First-principles data

zircon-type thorium orthogermanate, temperature: 300 by Boltzmann equation in PET-MAD (on a structure that the potential relaxed and DFT didn't) → mean lattice thermal conductivity at 300 K by the Boltzmann equation in a learned potential 9.90 W/(m K), lattice thermal conductivity in its best direction at 300 K by the Boltzmann equation in a learned potential 12.20 W/(m K), lattice thermal conductivity in its worst direction at 300 K by the Boltzmann equation in a learned potential 8.80 W/(m K), ratio of the best direction's lattice thermal conductivity to the worst's at 300 K by the Boltzmann equation in a learned potential 1.40, mean lattice thermal conductivity with one isotope of each element at 300 K by the Boltzmann equation in a learned potential 10.00 W/(m K), mean width of the phonons, as a share of their frequency, at 300 K by the Boltzmann equation in a learned potential 1.4 %
Ag2CdSiO4 [P2/c, no. 13], temperature: 300 by Boltzmann equation in PET-MAD, on a structure that the potential relaxed and DFT didn't → mean lattice thermal conductivity at 300 K by the Boltzmann equation in a learned potential 1.94 W/(m K), lattice thermal conductivity in its best direction at 300 K by the Boltzmann equation in a learned potential 2.70 W/(m K), lattice thermal conductivity in its worst direction at 300 K by the Boltzmann equation in a learned potential 1.47 W/(m K), ratio of the best direction's lattice thermal conductivity to the worst's at 300 K by the Boltzmann equation in a learned potential 1.84, mean lattice thermal conductivity with one isotope of each element at 300 K by the Boltzmann equation in a learned potential 1.95 W/(m K), mean width of the phonons, as a share of their frequency, at 300 K by the Boltzmann equation in a learned potential 3.5 %
barium magnesium tungstate [Fm-3m, no. 225], temperature: 300 by Boltzmann equation in PET-OMAD, on a structure that the potential relaxed and DFT didn't → mean lattice thermal conductivity at 300 K by the Boltzmann equation in a learned potential 6.28 W/(m K), lattice thermal conductivity in its best direction at 300 K by the Boltzmann equation in a learned potential 6.28 W/(m K), lattice thermal conductivity in its worst direction at 300 K by the Boltzmann equation in a learned potential 6.28 W/(m K), ratio of the best direction's lattice thermal conductivity to the worst's at 300 K by the Boltzmann equation in a learned potential 1.00, mean lattice thermal conductivity with one isotope of each element at 300 K by the Boltzmann equation in a learned potential 6.36 W/(m K), mean width of the phonons, as a share of their frequency, at 300 K by the Boltzmann equation in a learned potential 1.8 %
AlTaO4 [I41md], temperature: 300 by Boltzmann equation in PET-MAD, on a structure that the potential relaxed and DFT didn't → mean lattice thermal conductivity at 300 K by the Boltzmann equation in a learned potential 11.69 W/(m K), lattice thermal conductivity in its best direction at 300 K by the Boltzmann equation in a learned potential 12.31 W/(m K), lattice thermal conductivity in its worst direction at 300 K by the Boltzmann equation in a learned potential 11.37 W/(m K), ratio of the best direction's lattice thermal conductivity to the worst's at 300 K by the Boltzmann equation in a learned potential 1.08, mean lattice thermal conductivity with one isotope of each element at 300 K by the Boltzmann equation in a learned potential 11.69 W/(m K), mean width of the phonons, as a share of their frequency, at 300 K by the Boltzmann equation in a learned potential 1.8 %; vs measured: AlTaO4 (C2/m): thermal conductivity = 3.9 W/(m K) (polycrystal, 94.5% dense, 298 K, laser flash with DSC heat capacity)
monoclinic nickel diphosphide, temperature: 300 by Boltzmann equation in PET-MAD, on a structure that the potential relaxed and DFT didn't → mean lattice thermal conductivity at 300 K by the Boltzmann equation in a learned potential 52.39 W/(m K), lattice thermal conductivity in its best direction at 300 K by the Boltzmann equation in a learned potential 70.02 W/(m K), lattice thermal conductivity in its worst direction at 300 K by the Boltzmann equation in a learned potential 28.33 W/(m K), ratio of the best direction's lattice thermal conductivity to the worst's at 300 K by the Boltzmann equation in a learned potential 2.47, mean lattice thermal conductivity with one isotope of each element at 300 K by the Boltzmann equation in a learned potential 56.00 W/(m K), mean width of the phonons, as a share of their frequency, at 300 K by the Boltzmann equation in a learned potential 0.3 %
RbCd4P3 [P4/mmm, no. 123], temperature: 300 by Boltzmann equation in PET-MAD, on a structure that the potential relaxed and DFT didn't → mean lattice thermal conductivity at 300 K by the Boltzmann equation in a learned potential 1.14 W/(m K), lattice thermal conductivity in its best direction at 300 K by the Boltzmann equation in a learned potential 1.44 W/(m K), lattice thermal conductivity in its worst direction at 300 K by the Boltzmann equation in a learned potential 0.55 W/(m K), ratio of the best direction's lattice thermal conductivity to the worst's at 300 K by the Boltzmann equation in a learned potential 2.61, mean lattice thermal conductivity with one isotope of each element at 300 K by the Boltzmann equation in a learned potential 1.15 W/(m K), mean width of the phonons, as a share of their frequency, at 300 K by the Boltzmann equation in a learned potential 6.0 %
K2NaInP2 [Ibam, no. 72], temperature: 300 by Boltzmann equation in PET-MAD, on a structure that the potential relaxed and DFT didn't → mean lattice thermal conductivity at 300 K by the Boltzmann equation in a learned potential 1.93 W/(m K), lattice thermal conductivity in its best direction at 300 K by the Boltzmann equation in a learned potential 2.41 W/(m K), lattice thermal conductivity in its worst direction at 300 K by the Boltzmann equation in a learned potential 1.41 W/(m K), ratio of the best direction's lattice thermal conductivity to the worst's at 300 K by the Boltzmann equation in a learned potential 1.72, mean lattice thermal conductivity with one isotope of each element at 300 K by the Boltzmann equation in a learned potential 1.94 W/(m K), mean width of the phonons, as a share of their frequency, at 300 K by the Boltzmann equation in a learned potential 2.2 %
Rb2SnP2 [Ibam, no. 72], temperature: 300 by Boltzmann equation in PET-MAD, on a structure that the potential relaxed and DFT didn't → mean lattice thermal conductivity at 300 K by the Boltzmann equation in a learned potential 0.83 W/(m K), lattice thermal conductivity in its best direction at 300 K by the Boltzmann equation in a learned potential 1.44 W/(m K), lattice thermal conductivity in its worst direction at 300 K by the Boltzmann equation in a learned potential 0.42 W/(m K), ratio of the best direction's lattice thermal conductivity to the worst's at 300 K by the Boltzmann equation in a learned potential 3.41, mean lattice thermal conductivity with one isotope of each element at 300 K by the Boltzmann equation in a learned potential 0.84 W/(m K), mean width of the phonons, as a share of their frequency, at 300 K by the Boltzmann equation in a learned potential 4.5 %